| Formula | Symmetry | Theory | Remark | Result | lab value |
|---|---|---|---|---|---|
| Mg2Si | Fm-3m | r2SCAN shifted to the HSE06 gap | - | RI (long-wavelength limit) 3.63; electronic contribution to the dielectric constant 13.2; refractive index at a wavelength of 589 nm 4.72; direct absorption onset at α = 1 μm⁻¹ 2.54 eV; theoretical E_onset − E_g 1.98 eV; direct absorption onset at α = 10 μm⁻¹ 2.57 eV | refractive index = 3.65, electronic permittivity = 13.3 |
| ZrGe2(021)/HfN(100) | - | r2SCAN+rVV10 | - | work of interfacial separation 1.87 J/m2; shortest film–substrate distance 2.52 Å; work function of ZrGe2 minus that of HfN 2.64 eV | - |
| Ba4AgInO | Cmcm | r2SCAN meta-GGA | - | nearest-neighbour Ba–O distance 2.62 Å; nearest-neighbour Ba–Ag distance 3.42 Å; nearest-neighbour Ba–In distance 3.65 Å | - |
| BaYNiO4 | I4mm | r2SCAN+U | - | imaginary part of the interband dielectric function at 0.5 eV 5.5; imaginary part of the interband dielectric function at 0.75 eV 4.7; imaginary part of the interband dielectric function at 1 eV 4.9; imaginary part of the interband dielectric function at 1.25 eV 5.9; imaginary part of the interband dielectric function at 1.5 eV 3.9; imaginary part of the interband dielectric function at 2 eV 1.8 | - |
| ZnGeP2(110)/AgAlS2(110) junction | - | HSE06 hybrid DFT | this method missed its lab check | valence band step from AgAlS2 to ZnGeP2 0.96 eV; conduction band step from AgAlS2 to ZnGeP2 -0.36 eV | - |
| Yb(CH3ON)2(HCO2)3 | C2 | r2SCAN meta-GGA | - | m*_DOS (electrons) 13 m₀; effective DOS N_c (T = 300 K) 1.2e+21 cm^-3; CB1–CB2 separation within the CBM spin channel 4.10 eV; exchange splitting between the conduction band minima of the two spin channels 4.13 eV; effective mass of a hole (m*_h) 7.3 m₀; density of states effective mass of holes 4.8 m₀ | - |
| MgPtTeO6 | P4_2nm | HSE06 hybrid DFT | - | cell volume per atom 10.8 Å³/atom | - |
| CuIn5Te8 | P-42m | HSE06 hybrid DFT | - | theoretical min. direct gap 1.09 eV; theoretical band gap in the presence of spin-orbit coupling 0.86 eV; theoretical SOC-corrected minimum direct gap 0.86 eV | CuIn5Te8 (alloy, I-42m): band gap = 0.94 eV (UV-vis absorption) |
| amorphous (ZnO)0.465(In2O3)0.163(HfO2)0.209(GeO2)0.163 | - | r2SCAN+rVV10 | a learned potential made the glass | harmonic phonon specific heat at 500 K 0.447 kJ/(kg K); harmonic phonon specific heat at 600 K 0.460 kJ/(kg K) | - |
| HfCuSn | P6_3mc | r2SCAN meta-GGA | - | electric field gradient V_zz at Hf -22.9 ×10²¹ V/m²; η_Q(Hf) 0.00; absolute value of the nuclear quadrupole coupling constant of hafnium 1865 MHz; highest Hf NQR frequency 400 MHz; electric field gradient V_zz at Cu -0.54 ×10²¹ V/m²; η_Q(Cu) 0.00 | - |
| Zr2V3Ge4 | Pnma | r2SCAN meta-GGA | - | net spin moment 0.09 μ_B/atom | - |
| CsSbS2 | C2/c | DD-r2SCANH with spin-orbit coupling | - | theoretical band gap 3.13 eV | - |